Simulation summary

compound	space group	system	theory	remark	result	experiment
Al5NP3As	Imm2	(010) surface, 7.5 Å film	r2SCAN	-	surface electron affinity (EA) 4.02 eV	-
tetragonal B2 Fe5 Sc2 V1	P4/mbm	-	r2SCAN	-	density of states at the Fermi energy 0.58 per eV per atom	-
orthorhombic Co2 Pt3 V3	Pmmm	-	r2SCAN	-	total DOS at the Fermi energy calculated with SOC 0.73 per eV per atom; E_coh (SOC) 5.19 eV per atom	-
CsBe4P3	P4/mmm	-	PET-OMat-S (machine-learned potential)	-	C44 29.49 GPa; ν (Hill average) 0.203; polycrystalline longitudinal elastic wave velocity vl 5.689 km/s; polycrystalline shear wave velocity 3.473 km/s; Debye temperature from elastic constants 442.4 K	-
orthorhombic Cd1 Ni1 Th1	Cmcm	-	r2SCAN	-	density of states at the Fermi energy 0.50 per eV per atom	-
Ti2Ir5Ge	Pbam	-	r2SCAN	-	density of states at the Fermi energy 0.36 per eV per atom	-
amorphous Al0.8Si0.2O1.6 on InGaAs2	-	-	r2SCAN with hybrid band edges	a learned potential made the glass; this method failed its lab check	conduction band step from InGaAs₂ to Al₀.₈Si₀.₂O₁.₆ 3.652 eV; valence band step from Al₀.₈Si₀.₂O₁.₆ to InGaAs₂ 3.361 eV	-
monoclinic Ca1 O4 Sr1	C2	-	r2SCAN+rVV10	-	calculated density 3.89 g/cc; signed distance to the hull of all other phases (positive above) 21 meV per atom; E_coh 4.75 eV per atom	-
orthorhombic Ga2 Ru1	Fddd	B_Ga, under the most favorable growth conditions for the defect	r2SCAN with HSE06 band edges	-	E_f(q = 0, EF = E_VBM) 1.57 eV	-
monoclinic Ag3 Bi1 F6	P2₁/c	-	r2SCAN	-	Pugh ratio (K/G) 6.36; longitudinal wave velocity 2.87 km/s; transverse acoustic velocity 1.03 km/s; Debye-averaged speed of sound 1.17 km/s; θD 139 K; minimum lattice contribution to the thermal conductivity 0.43 W/m-K	-
tetragonal cesium lead bromide	-	positive charge carriers (holes)	r2SCAN + spin-orbit coupling	-	thermoelectric power (TEP) at 900 K with doping of 1e+18 per cubic centimetre 452 μV/K; thermoelectric power (TEP) at 900 K with doping of 1e+19 per cubic centimetre 261 μV/K; thermoelectric power (TEP) at 900 K with doping of 1e+20 per cubic centimetre 115 μV/K	-
monoclinic Co1 Fe1 Pd3	P2₁/m	-	r2SCAN	-	plasma frequency 5.11 eV; rms electron group velocity at EF 4.86 ×10⁵ m/s; product of resistivity and mean free path 12.6 ×10⁻¹⁶ Ω m²; lowest free-carrier plasma energy 4.97 eV; maximum plasma energy ħω_p 5.21 eV; ρ0λ along the best axis 11.9 ×10⁻¹⁶ Ω m²	-
orthorhombic Au3 Cu3 Hf3 Ti2 Zr1	Cmm2	-	CHGNet 0.3.0 (machine-learned potential)	-	mean atomic volume 17.8 Å^3/atom	-
Be7HgPo8	C2	-	r2SCAN	-	calculated density 7.52 g/cc; signed distance to the hull of all other phases (positive above) 19 meV per atom; E_coh 2.88 eV per atom	-
R-niobium pentoxide	-	Se_O (next to 3 Nb), 1 in every 30 substituted	HSE06	-	substitution energy 5.03 eV	-
Sc2SeO6	P212121	-	r2SCAN	-	electronic dielectric permittivity εel (r2SCAN meta-GGA) 4.45	-
orthorhombic Fe4 Ge4 U3	Immm	(100) surface, top layer Fe4 Ge4 U3, then Fe4 Ge4 U3	r2SCAN	-	half the trace of the surface stress tensor (tensile positive) 1.8 N/m	-
orthorhombic Pd4 Sr2 Zn5	Fmmm	-	r2SCAN	-	elastic stiffness C11 110 GPa; elastic stiffness C12 51.4 GPa; elastic stiffness C13 72.3 GPa; elastic stiffness C22 92.8 GPa; elastic stiffness C23 64.3 GPa; elastic stiffness C33 134 GPa	-
orthorhombic Cs1 Se3 Tb1 Zn1	Cmcm	Al_Zn, under the most favorable growth conditions for the defect	r2SCAN+rVV10 with HSE06 band edges	further charges may be stable	E_f(q = +1, EF = E_VBM) -1.52 eV; E_f(q = -1, EF = E_VBM) 4.14 eV	-
trigonal dysprosium oxysulfide (Dy₂O₂S)	P3̄m1	-	r2SCAN	-	mean LO phonon frequency ωLO 58 meV	-
monoclinic C2 Hf8 K1 N8	P2/m	Heᵢ	r2SCAN	in a cell of 38 atoms	interstitial helium binding energy -0.07 eV; partial atomic volume of a single added He atom 1.4 Å³	-
wurtzite GeSi	-	positive charge carriers (holes)	HSE06 + spin-orbit coupling	-	maximum power factor per unit relaxation time (PF/τ) at 300 K 4.0 ×10¹⁰ W/(m K² s); maximum power factor per unit relaxation time (PF/τ) at 600 K 13 ×10¹⁰ W/(m K² s); maximum power factor per unit relaxation time (PF/τ) at 900 K 27 ×10¹⁰ W/(m K² s)	-
tetragonal Ba1 F1 Se2 Y1	P4/mmm	positive charge carriers (holes)	HSE06 + spin-orbit coupling	-	thermoelectric power (TEP) at 900 K with doping of 1e+18 per cubic centimetre 615 μV/K; thermoelectric power (TEP) at 900 K with doping of 1e+19 per cubic centimetre 419 μV/K; thermoelectric power (TEP) at 900 K with doping of 1e+20 per cubic centimetre 240 μV/K; thermoelectric power (TEP) at 900 K with doping of 1e+21 per cubic centimetre 128 μV/K	-
tetragonal Ge1 La1 Ru1 Si2	I4mm	-	r2SCAN	-	4s-projected electron count per Ge site in the occupied bands 1.4; occupied Ge 4s band center relative to the Fermi level -8.56 eV; 4p-projected electron count per Ge site in the occupied bands 2.7; occupied Ge 4p band center relative to the Fermi level -3.29 eV; 3p-projected electron count per Si site in the occupied bands 2.5; occupied Si 3p band center relative to the Fermi level -3.55 eV	-
tetragonal Al5 Cu1 Ti1	P4/mmm	-	PET-OMat-S (machine-learned potential)	-	isotropic shear modulus μ (Hill approximation) 43.10 GPa; VRH Young's modulus 112.2 GPa; C11 161.2 GPa; C12 30.31 GPa; C13 82.51 GPa; C33 143.7 GPa	-
hexagonal gadolinium oxysulfide	P3̄m1	biaxially strained by +1.5% in the (112̄0) plane	HSE03	-	largest single-site spin moment (m_max) 6.849 μB	unstrained Gd2O2S (P-3m1): ordered moment 6.78 μB (powder, for Gd, 1.8 K, magnetisation plateau above 12 T)
monoclinic barium disilicate (BaSi₂O₅)	C2/c	Hᵢ, under the most favorable growth conditions for the defect	r2SCAN with HSE06 band edges	-	E_f(q = +1, EF = E_VBM) -2.31 eV; E_f(q = -1, EF = E_VBM) 6.48 eV	-
tetragonal Ge2 Mn1 Na2 Se6	I4/mcm	r2SCAN+rVV10 optimized structure	r2SCAN+rVV10 with independent particles and HSE06's gap, where absorption reaches 1 per μm	-	theoretical optical bandgap 2.50 eV	optical gap 1.93 eV (an indirect gap, at an unstated temperature, by UV-vis-NIR spectroscopy)
Co₂MnAl(100) [Fm3̄m] deposited on Ba₂ZrO₄(001) [I4/mmm]	-	-	r2SCAN+rVV10	-	closest atomic contact across the interface 1.93 Å; interface dipole 3.19 eV	-
tetragonal silver hexafluorotitanate (Ag₂TiF₆)	P4₂/mnm	free carriers (electrons)	HSE06 + spin-orbit coupling	The electrons are so heavy that they may hop rather than move in bands, which the calculation assumes	maximum power factor per unit relaxation time (PF/τ) at 300 K 5.1 ×10¹⁰ W/(m K² s); maximum power factor per unit relaxation time (PF/τ) at 600 K 5.6 ×10¹⁰ W/(m K² s); maximum power factor per unit relaxation time (PF/τ) at 900 K 4.8 ×10¹⁰ W/(m K² s)	-
cubic Nb1 Ni1 Sn1	F4̄3m	-	PBEsol	-	heat of formation -0.21 eV per atom	-
CuSnON	Pmc21	-	HSE06	-	phonon thermal conductivity in the direction of highest conductivity at 300 K from HSE06 Boltzmann transport calculations 10.47 W/m-K; HSE06 isotope effect P = κ_pure/κ_nat − 1 on the lattice thermal conductivity at 300 K 2.1 %	-